Task: estimate the r2SCAN+U fit to orders result for Co2SiO4 (space group Fd-3m) (transition: Curie).
Answer: Curie-Weiss temperature by the fit to orders 68 K
In the lab, Co2SiO4 (orthorhombic, Pnma) shows a Curie-Weiss temperature of -65 K.

Task: estimate the r2SCAN fit to orders result for Pb3MnS4 (space group P4/nmm) (transition: Néel).
Answer: Curie-Weiss temperature by the fit to orders -2175 K, magnon bandwidth by the fit to orders 132 meV and magnon speed by the fit to orders 39.5 km/s

Task: estimate the r2SCAN+U fit to orders result for monoclinic AgCoF3 (space group #11) (transition: Néel).
Answer: Curie-Weiss temperature by the fit to orders -28 K

Q: What does r2SCAN fit to orders give for PtAuF6 (space group C2/c) (transition: Néel)?
A: The Curie-Weiss temperature by the fit to orders is -72 K.

Q: What does r2SCAN+U+rVV10 fit to orders give for monoclinic CrTiCl4 (space group #15) (transition: Néel)?
A: The Curie-Weiss temperature by the fit to orders is -151 K.

Task: estimate the r2SCAN fit to orders result for FeVO4 (space group I41md) (transition: Néel).
Answer: Curie-Weiss temperature by the fit to orders -654 K, magnon bandwidth by the fit to orders 46 meV and magnon speed by the fit to orders 12.3 km/s

Task: estimate the r2SCAN+U fit to orders result for rhombohedral BiFeO3 (space group #161) (transition: Néel).
Answer: Curie-Weiss temperature by the fit to orders -913 K, magnon bandwidth by the fit to orders 82 meV and magnon speed by the fit to orders 28.6 km/s
Measurements on it find a highest magnon energy of 72.5 meV (at 5 K, by inelastic neutron scattering, on co-aligned single crystals).

Q: What does r2SCAN+U fit to orders give for tetragonal Fe2UO6 (space group #136) (transition: Néel)?
A: The Curie-Weiss temperature by the fit to orders is -516 K, the magnon bandwidth by the fit to orders is 45 meV and the magnon speed by the fit to orders is 14.8 km/s.

Q: What does r2SCAN+U fit to orders give for rhombohedral NiMn2WO6 (space group #146) (transition: Néel)?
A: The Curie-Weiss temperature by the fit to orders is -137 K.